r2SCAN+rVV10 predicts that GaBi in C2/m has an absolute value of eQV_zz/h at the bismuth nucleus of 157 MHz and a highest ν_NQR(Bi) of 24.9 MHz.

r2SCAN gives RbVBr3 in P6_3/mmc an average volume per atom of 31.0 Å³/atom. Measurements on it find a volume of 29.85 Å³/atom (diffraction).

optB88-vdW predicts that MoTa2W3 in Cmm2 has a formation energy per atom of -0.05 eV atom⁻¹.

r2SCAN predicts that MnFe4B2P in I4/mcm has a magnetization M of 1.40 μB per atom. In experiments on MnFe4B2P (alloy, tetragonal Cr5B3 type, I4/mcm), the saturation moment per atom is 0.9387 μB (5 K, SQUID magnetometry).

r2SCAN predicts that SrPb2IrO6 in P2_1/c has an Ir spin moment magnitude (with SOC) of 0.84 μB and an O spin moment magnitude (with SOC) of 0.12 μB.

HISS gives Ba3Au4 in R-3 an electronic density of states near the Fermi level (within about 0.4 eV) of 0.486 states/eV per atom.

an optimally tuned hybrid (PBE-based) gives K4Zr5O12 in P-3m1 an optimally tuned αSR of 26.1 % and a second central moment of the Wannier function used in the tuning procedure of 1.22 Å².

HSE06 gives KLaPo2 in P63/mmc a calculated energy gap of 1.95 eV.